When Ba(AsF₆)₂ in #1 is calculated with r2SCAN+rVV10, the gap slope with pressure is -13.0 meV/GPa, the computed gap slope with log volume is 0.25 eV, the computed least direct gap slope with log volume is -0.10 eV and the hydrostatic bulk modulus is 19.3 GPa.

When Mg4Se3S in Pm-3m is calculated with DFT (r2SCAN), the gap slope with pressure is 26.8 meV/GPa, the computed gap slope with log volume is -1.85 eV, the computed least direct gap slope with log volume is -1.85 eV and the hydrostatic bulk modulus is 69.0 GPa.

When Gd₂HfS₅ in #62 is calculated with DFT (r2SCAN), the gap slope with pressure is -16.4 meV/GPa, the computed gap slope with log volume is 1.45 eV, the computed least direct gap slope with log volume is 1.45 eV, the log moment slope with log volume is 0.01 and the hydrostatic bulk modulus is 88.0 GPa.

We ran DFT (r2SCAN) on CuPdP₂O₇ in #15 and found that its gap slope with pressure is 31.1 meV/GPa, its computed gap slope with log volume is -1.82 eV, its computed least direct gap slope with log volume is -2.24 eV, its log moment slope with log volume is 0.04 and its hydrostatic bulk modulus is 58.4 GPa.

We ran r2SCAN+rVV10 on BiF₅ in #87 and found that its gap slope with pressure is -45.4 meV/GPa, its computed gap slope with log volume is 1.01 eV, its computed least direct gap slope with log volume is 1.67 eV and its hydrostatic bulk modulus is 22.1 GPa.

When Ba3As2S8 in R-3m is calculated with r2SCAN+rVV10, the gap slope with pressure is -35.6 meV/GPa, the computed gap slope with log volume is 1.54 eV, the computed least direct gap slope with log volume is 1.54 eV and the hydrostatic bulk modulus is 43.2 GPa.

We ran DFT (r2SCAN) on Nd₃CuGeS₇ in #173 (remark: 4f levels left out) and found that its gap slope with pressure is -13.8 meV/GPa, its computed gap slope with log volume is 0.95 eV, its computed least direct gap slope with log volume is 0.43 eV and its hydrostatic bulk modulus is 69.2 GPa.

We ran DFT (r2SCAN) on Tb₃CoGaS₇ in #173 (remark: 4f levels left out; 4f moments left out) and found that its gap slope with pressure is -49.2 meV/GPa, its computed gap slope with log volume is 3.29 eV, its computed least direct gap slope with log volume is 3.29 eV, its log moment slope with log volume is -0.02 and its hydrostatic bulk modulus is 67.0 GPa.

When C₁₂H₁₂CdN₁₀O₂ in #14 is calculated with r2SCAN+rVV10, the gap slope with pressure is -31.9 meV/GPa, the computed gap slope with log volume is 0.85 eV, the computed least direct gap slope with log volume is 0.85 eV and the hydrostatic bulk modulus is 26.8 GPa.

When swedenborgite (NaBe₄SbO₇) is calculated with DFT (r2SCAN), the gap slope with pressure is 53.1 meV/GPa, the computed gap slope with log volume is -10.6 eV, the computed least direct gap slope with log volume is -10.6 eV and the hydrostatic bulk modulus is 199 GPa.

We ran r2SCAN+U on NiP₂O₆ in #15 and found that its gap slope with pressure is 35.1 meV/GPa, its computed gap slope with log volume is -3.47 eV, its computed least direct gap slope with log volume is -3.47 eV, its log moment slope with log volume is -0.01 and its hydrostatic bulk modulus is 98.8 GPa.

We ran r2SCAN+U+rVV10 on Ni(PF₆)₂ in #2 and found that its gap slope with pressure is 38.0 meV/GPa, its computed gap slope with log volume is -1.14 eV, its computed least direct gap slope with log volume is -1.07 eV, its log moment slope with log volume is -0.01 and its hydrostatic bulk modulus is 29.9 GPa.

We ran r2SCAN+rVV10 on Na₆SnI₈ in #225 and found that its gap slope with pressure is -90.0 meV/GPa, its computed gap slope with log volume is 1.49 eV, its computed least direct gap slope with log volume is 0.78 eV and its hydrostatic bulk modulus is 16.5 GPa.

We ran r2SCAN+rVV10 on C₁₄H₈N₂S₂ in #14 and found that its gap slope with pressure is -103 meV/GPa, its computed gap slope with log volume is 1.35 eV, its computed least direct gap slope with log volume is 1.35 eV and its hydrostatic bulk modulus is 13.1 GPa.

We ran DFT (r2SCAN) on ordered Ba₀.₈₇₅Sr₀.₁₂₅TiO₃ in #107 and found that its gap slope with pressure is 7.1 meV/GPa, its computed gap slope with log volume is -0.84 eV and its hydrostatic bulk modulus is 117 GPa.

We ran DFT (r2SCAN) on Li2BaP2O7 in C2/c and found that its gap slope with pressure is 99.3 meV/GPa, its computed gap slope with log volume is -6.09 eV, its computed least direct gap slope with log volume is -6.26 eV and its hydrostatic bulk modulus is 61.3 GPa.

When Ba4SrS5 in Immm is calculated with r2SCAN+rVV10, the gap slope with pressure is -34.0 meV/GPa, the computed gap slope with log volume is 1.62 eV, the computed least direct gap slope with log volume is 1.77 eV and the hydrostatic bulk modulus is 47.7 GPa.

We ran DFT (r2SCAN) on Cu₃MnSe₂S₂ in #35 and found that its gap slope with pressure is -88.6 meV/GPa, its computed gap slope with log volume is 3.57 eV, its computed least direct gap slope with log volume is 3.07 eV, its log moment slope with log volume is -0.12 and its hydrostatic bulk modulus is 40.3 GPa.

We ran DFT (r2SCAN) on AlAsO₄ in #20 and found that its gap slope with pressure is 8.3 meV/GPa, its computed gap slope with log volume is -0.13 eV, its computed least direct gap slope with log volume is -0.13 eV and its hydrostatic bulk modulus is 15.1 GPa. In experiments on AlAsO4 (low-quartz type, P3121), the bulk modulus is 36 GPa (single crystal, single-crystal X-ray diffraction in diamond-anvil cell).

When CaAgP in #62 is calculated with DFT (r2SCAN), the gap slope with pressure is 33.1 meV/GPa, the computed gap slope with log volume is -2.41 eV, the computed least direct gap slope with log volume is -2.84 eV and the hydrostatic bulk modulus is 72.7 GPa.

When Ba₃Mo₂O₉ in #167 is calculated with DFT (r2SCAN), the gap slope with pressure is 7.0 meV/GPa, the computed gap slope with log volume is -0.53 eV, the computed least direct gap slope with log volume is -0.50 eV and the hydrostatic bulk modulus is 75.9 GPa.

We ran r2SCAN+rVV10 on Pt₂TiS₆ in #12 and found that its gap slope with pressure is -72.0 meV/GPa, its computed gap slope with log volume is 2.32 eV, its computed least direct gap slope with log volume is 2.32 eV and its hydrostatic bulk modulus is 32.2 GPa.

We ran r2SCAN+U on β-LiFePO₄ and found that its gap slope with pressure is -14.1 meV/GPa, its computed gap slope with log volume is 1.64 eV, its computed least direct gap slope with log volume is 1.55 eV, its log moment slope with log volume is 0.05 and its hydrostatic bulk modulus is 117 GPa. As measured, LiFePO4 (olivine, Pnma) has a bulk modulus of 106 GPa (powder, equation of state).

When Ba₃Y₂MoO₉ in #15 is calculated with DFT (r2SCAN), the gap slope with pressure is -0.4 meV/GPa, the computed gap slope with log volume is 0.05 eV, the computed least direct gap slope with log volume is -0.55 eV and the hydrostatic bulk modulus is 126 GPa.

We ran DFT (r2SCAN) on CuAsF₆ in #163 and found that its gap slope with pressure is -15.4 meV/GPa, its computed gap slope with log volume is 0.33 eV, its computed least direct gap slope with log volume is 0.33 eV and its hydrostatic bulk modulus is 21.7 GPa.

When Mg₃Se₂S in #9 is calculated with r2SCAN+rVV10, the gap slope with pressure is 90.0 meV/GPa, the computed gap slope with log volume is -4.87 eV, the computed least direct gap slope with log volume is -4.87 eV and the hydrostatic bulk modulus is 54.1 GPa.

When Ca₅MgSe₆ in #12 is calculated with r2SCAN+rVV10, the gap slope with pressure is -44.6 meV/GPa, the computed gap slope with log volume is 2.48 eV, the computed least direct gap slope with log volume is 1.05 eV and the hydrostatic bulk modulus is 55.6 GPa.

We ran r2SCAN+rVV10 on alpha-Hg3S2Cl2 in I213 and found that its gap slope with pressure is 9.3 meV/GPa, its computed gap slope with log volume is -0.28 eV, its computed least direct gap slope with log volume is -0.32 eV and its hydrostatic bulk modulus is 30.5 GPa.

When CsSiB3O7 in Pna21 is calculated with DFT (r2SCAN), the gap slope with pressure is 227 meV/GPa, the computed gap slope with log volume is -5.72 eV, the computed least direct gap slope with log volume is -5.72 eV and the hydrostatic bulk modulus is 25.2 GPa.

We ran r2SCAN+rVV10 on LaYTe₃ in #62 and found that its gap slope with pressure is -41.6 meV/GPa, its computed gap slope with log volume is 2.26 eV, its computed least direct gap slope with log volume is 2.53 eV and its hydrostatic bulk modulus is 54.4 GPa.

When CuNiPt2O6 in Cmmm is calculated with r2SCAN+U, the gap slope with pressure is 8.4 meV/GPa, the computed gap slope with log volume is -1.85 eV, the computed least direct gap slope with log volume is -1.90 eV and the hydrostatic bulk modulus is 220 GPa.

We ran DFT (r2SCAN) on BaBiO₂Cl in #63 and found that its gap slope with pressure is 39.7 meV/GPa, its computed gap slope with log volume is -1.54 eV, its computed least direct gap slope with log volume is -1.57 eV and its hydrostatic bulk modulus is 38.8 GPa.